## beryllium oxide (space group F-43m), under biaxial strain of -3% in the (001) plane
DFT (PBEsol) results
energy relative to the unstrained structure: 15.43 meV atom⁻¹
mean in-plane stress σ∥ (positive = tensile): -12.20 GPa

## ClHORb2 (010) surface (space group P2_1/m), 4.4 Å thick layer
HSE12s results
calculated energy band gap: 4.7 eV

## Ni13Pt2 (space group P-1)
DFT (r2SCAN) results
DOS at the Fermi level (SOC included): 0.96 per eV per atom
atomization energy per atom with SOC: 4.60 eV per atom

## VPt3Zn2 (space group P4/mmm)
DFT (r2SCAN) results
NN Pt–Zn separation: 2.65 Å
NN V–Pt separation: 2.70 Å

## CaGeRh2Si (space group I4mm)
DFT (r2SCAN) results
perceptual lightness L*: 75
CIE a*: 0.00
b* (CIELAB color): 8
chroma in the CIE L*a*b* colour space: 8

## Cu2O2Sr (space group I4_1/amd)
PBEsol+U results
calculated largest Eg near the Fermi energy: 2.255 eV
calculated E_LUMO − E_HOMO: 2.255 eV
lab value: band gap 3.3 eV (tetragonal, direct)

## AlCs2H5 (space group P4/mmm)
hybrid DFT (HSE06) results
atomic volume: 20 Å³ per atom

## Ca2Pt3InGa4 (space group C222), Zn substituting for Ga (site 1 of 3), 1 in 12
r2SCAN+SOC results
average DOS within approximately ±0.4 eV of the Fermi level: 0.422 states/eV per atom

## paralstonite Ba0.5Ca0.5CO3
DFT (r2SCAN) results
refractive index n⊥ for polarisation normal to c: 1.689
refractive index nc (E ∥ c): 1.542
lab value: refractive index 1.672 (paralstonite, at 589 nm, in the basal plane), refractive index 1.527 (paralstonite, at 589 nm, along c)

## Mn6Ni16As7 (space group Fm-3m)
DFT (r2SCAN) results
As 4p PDOS per atom integrated over occupied states: 3.9
arsenic 4p band centre (filled states only, Fermi level at zero): -5.63 eV

## Cd11CuHg12O24 (space group C2/m)
r2SCANh results
E_form: -0.8 eV per atom

## CrFe3Hf2 (space group R-3m)
DFT (r2SCAN) results
K0: 145 GPa

## Cl6GaKTh (space group P-31c)
r2SCAN+rVV10 shifted to the HSE06 gap results
n∞: 1.77
electronic contribution to the dielectric constant: 3.13
index of refraction at 589 nm: 1.81
birefringence Δn at long wavelengths: 0.037
Δn(589 nm): 0.039
Abbe coefficient: 27

## lithium niobite (LiNbO2), H interstitial defect
the study of a defect in HSE06 (with r2SCAN's lattice and size correction) results
HSE06 acceptor ionisation energy of the defect, measured from the top of the valence band: 1.96 eV
depth of the deepest CTL from the closest band edge (HSE06 hybrid functional): 0.81 eV
HSE06 donor ionisation energy of interstitial hydrogen (level below EC): 0.81 eV
HSE06 ΔE_form(H_i, q = +1) at the top of the valence band with the chemical potential taken from H2 gas: 1.80 eV

## F6InScSn (space group P3m1)
r2SCAN+rVV10 results
layer thickness z_max − z_min from atomic coordinates: 3.62 Å
strain ε of the layer when freed from the bulk: -0.6 %
centre-to-centre layer separation in the crystal: 4.81 Å
min. interlayer contact length: 3.19 Å

## Fe9HfW2 (space group R-3m), neutral vacancy on the Fe sublattice (6-fold site), 36 atoms per supercell
DFT (r2SCAN) results
mean outward relaxation of the nearest neighbours around the defect: -0.159 Å
greatest distance moved by any host atom: 0.180 Å

## LaRu2Si2 (101) surface (space group I4/mmm), outermost layer Si, subsurface Ru
DFT (r2SCAN) results
tensile surface stress τ averaged over in-plane directions: 1.4 N/m

## AuLiMn (space group I4mm), in the MnAuAg lattice
rSCAN results
average DOS within approximately ±0.2 eV of the Fermi level: 0.342 states/eV per atom
Fermi-surface average of vF: 6.807 10⁵ m/s
spin polarization P close to the Fermi level: -18.29 %
maximum local spin moment: 4.057 μB

## GaNi5P (space group P4/mmm), in the Pd5GaP lattice
DFT (PBEsol) results
K0: 38 GPa

## aluminum nitride (space group R3m)
DFT (r2SCAN) results
remark: signs depend on the cell's orientation
purely electronic Pockels coefficient r22: -0.01 pm/V

## Al6Ga2Ni (space group P-62m)
hybrid DFT (HSE06) results
K0: 87 GPa

## K4Re2OCl10 (space group I4/mmm)
r2SCAN+rVV10 results
calculated minimum direct energy gap: 1.55 eV
calculated band gap in the presence of spin-orbit coupling: 1.36 eV

## C9H11ClN4 (space group P-1)
r2SCAN + SOC results
spin splitting of the valence band: 0.00 meV
valence-band spin-splitting constant: 0.00 eV Å
conduction-band spin splitting Δc: 0.00 meV
conduction-band spin-splitting constant α: 0.00 eV Å

## Pd3Se8Ta2 (space group Pbam), As incorporated on the Se sublattice, 4g (0.03, 0.84, 0), in the defect's most favourable growth limit
r2SCAN with HSE06 band edges results
midgap formation energy: 1.12 eV

## Pd6Ag5As (space group Immm)
DFT (r2SCAN) results
electric field gradient Vzz at As: 5.96 ×10²¹ V/m²
η of the EFG at As: 0.18
As NQCC (absolute value): 44.8 MHz
frequency of the uppermost As NQR line: 22.5 MHz

## alpha-magnesium sulfate, 5 GPa
DFT (r2SCAN) results
a-axis lattice constant: 5.138 Å
cell parameter along the b axis: 7.708 Å
length of lattice vector c: 6.232 Å
mass per unit volume: 3.240 g/cm³
mean distance to the closest neighbouring atom: 1.551 Å
shortest S–neighbor distance in the first coordination shell: 1.446 Å
lab value: MgSO4 (Cmcm): a = 5.169, b = 7.868, c = 6.467 Å (4.2 K, neutron powder diffraction, on the paper's own axes); MgSO4 (Cmcm) at ambient pressure: density 2.93 g/cm³

## Ag2Ba3Ge2 (space group C2/m)
DFT (r2SCAN) results
5d-projected local density of states at the Fermi level per eV per barium atom: 0.57
4d-projected local density of states at the Fermi level per eV per silver atom: 0.045
4s-projected local density of states at the Fermi level per eV per germanium atom: 0.020
4p-projected local density of states at the Fermi level per eV per germanium atom: 0.97

## cuprous oxide (space group P2_1/m)
r2SCAN + SOC results
remark: The undoped crystal's own electrons and holes change the coefficient by 10 μV/K or more up to 10²⁰ per cm³ at 300 K, up to 10²⁰ at 600 K and up to 10²¹ at 900 K, and the second set's often at heavier doping and lower temperature too. Those values, of which some even have their sign reversed, hang on the overlap, and on giving electrons and holes the same relaxation time. r2SCAN can close a real gap. HSE06 gives these bands a gap of 0.35 eV
undoped electrical conductivity normalised by relaxation time τ (third principal axis, 300 K): 3.2 ×10¹⁸ per Ω m s
undoped electrical conductivity normalised by relaxation time τ (third principal axis, 600 K): 3.8 ×10¹⁸ per Ω m s
undoped electrical conductivity normalised by relaxation time τ (third principal axis, 900 K): 4.7 ×10¹⁸ per Ω m s

## NiTa7 (space group Im-3m)
BEEF-vdW results
average DOS within approximately ±0.2 eV of the Fermi level: 1.139 states/eV per atom
shear modulus (VRH average): 54.88 GPa
VRH Young's modulus: 150.5 GPa
elastic stiffness coefficient c11: 261.8 GPa
elastic stiffness coefficient c12: 160.1 GPa
elastic stiffness coefficient c44: 57.76 GPa

## MnSe5Sr2Zr (space group Cmc2_1)
r2SCAN+rVV10 results
K0: 43 GPa

## BiLiTe2 (space group I4_1/amd)
hybrid DFT (HSE06) results
remark: without spin-orbit coupling
calculated energy band gap: 0.6 eV

## α-alumina (space group R-3c), Mg incorporated on the Al sublattice paired with Mg incorporated on the Al sublattice
PBE0 results
remark: the host may rearrange around Mg_Al–Mg_Al(+2)
complex binding energy (positive means attraction) for Mg_Al (q = +1) + Mg_Al (q = +1) -> (Mg_Al–Mg_Al) (q = +2): -0.06 eV